Y2LuAlO in P4/mmm, tetragonal, under an applied pressure of 15 GPa by r²SCAN => unit-cell edge length a 4.531 Å, lattice parameter c 4.388 Å, mass density 7.296 g/cm³, avg. NN distance rNN 2.414 Å
CaPd3Ti4O12 in Im-3, cubic by r²SCAN => unit-cell edge length a 7.505 Å; vs experiment: a = 7.498 Å (300 K, diffraction)
Nb5Pd2 in I4/mmm, tetragonal by r²SCAN => unit-cell edge length a 3.302 Å, lattice parameter c 22.02 Å, mass density 9.370 g/cm³, avg. NN distance rNN 2.777 Å, minimum interatomic distance 2.722 Å
antiferroelectric orthorhombic sodium niobium oxide in Pbcm, orthorhombic by RPBE => unit-cell edge length a 5.658 Å, b-axis length 5.749 Å, lattice parameter c 15.683 Å; vs experiment: a = 5.503, b = 5.568, c = 15.516 Å (diffraction, on the paper's own axes)
NiAu2 in C2/m, at 16 GPa by r²SCAN => unit-cell edge length a 9.249 Å, b-axis length 2.797 Å, lattice parameter c 7.088 Å, mass density 17.81 g/cm³, avg. NN distance rNN 2.507 Å
CoP2 (cobalt diphosphide) in P2_1/c, monoclinic by r²SCANh => unit-cell edge length a 5.501 Å, b-axis length 5.511 Å, lattice parameter c 5.564 Å, beta 114.76 °; vs experiment: a = 5.55, b = 5.54, c = 5.61 Å (powder, on the paper's own axes)
TiSiGe in P2/c, monoclinic, -3% biaxial strain parallel to (010) by r²SCAN => unit-cell edge length a 4.729 Å, b-axis length 8.736 Å, lattice parameter c 4.725 Å, mass density 5.809 g/cm³, avg. NN distance rNN 2.537 Å, shortest Ti–neighbor distance in the first coordination shell 2.543 Å
GeAsSe in Pnna, orthorhombic, +0.75% [010] uniaxial strain by r²SCAN+D3(BJ) => unit-cell edge length a 5.061 Å, b-axis length 10.26 Å, lattice parameter c 11.90 Å, mass density 4.868 g/cm³, avg. NN distance rNN 2.393 Å, shortest As–neighbor distance in the first coordination shell 2.457 Å; vs experiment: GeAsSe (Pnna): a = 5.062, b = 10.117, c = 11.687 Å (diffraction, on the paper's own axes); unstrained GeAsSe (Pnna): density = 5.03 g/cm³ (X-ray density, X-ray diffraction)
Tl2Hg3Se4 in C2/c, monoclinic, P_{Se} defect (site 1 of 2), site fraction 1/16 by r²SCAN => unit-cell edge length a 12.22 Å, b-axis length 6.994 Å, lattice parameter c 13.46 Å, average distance from the dopant site to its 2 nearest neighbors 2.444 Å, per-atom volume change ΔV/V0 -1.626 %
CoNi, (001) slab, ~8 Å thick ({10-11} of the parent hexagonal lattice) by PBEsol => unit-cell edge length a 2.442 Å, b-axis length 9.009 Å, avg. NN distance rNN 2.395 Å, distance between the outermost atomic planes 5.849 Å
Ta2NbSi in Ama2, orthorhombic, -1% biaxial strain parallel to (010) by r²SCAN => unit-cell edge length a 5.092 Å, b-axis length 7.250 Å, lattice parameter c 7.108 Å, mass density 12.22 g/cm³, avg. NN distance rNN 2.603 Å, shortest Nb–neighbor distance in the first coordination shell 2.519 Å
P2Se5 in P21/c by MS2 => unit-cell edge length a 7.037 Å, b-axis length 21.442 Å, lattice parameter c 5.962 Å, beta 113.99 °
SrNbNO2 in P4mm by r²SCAN => unit-cell edge length a 3.934 Å, lattice parameter c 4.537 Å, mass density 5.357 g/cm³, avg. NN distance rNN 2.050 Å, shortest N–neighbor distance in the first coordination shell 1.800 Å, maximum distance from N to its first-shell neighbors 1.800 Å
V2CrSi6 in C222, orthorhombic by r²SCAN => unit-cell edge length a 4.474 Å, b-axis length 7.791 Å, lattice parameter c 6.301 Å, mass density 4.875 g/cm³, avg. NN distance rNN 2.456 Å
In4HgTe3 in P2/c, monoclinic by r²SCAN => unit-cell edge length a 7.640 Å, b-axis length 8.779 Å, lattice parameter c 7.595 Å
MoIr3 in P63/mmc, Ag substituting for Ir, 1 in 18 by r²SCAN => unit-cell edge length a 5.513 Å, lattice parameter c 4.404 Å, average distance from the dopant site to its 12 nearest neighbors 2.767 Å, per-atom volume change ΔV/V0 0.726 %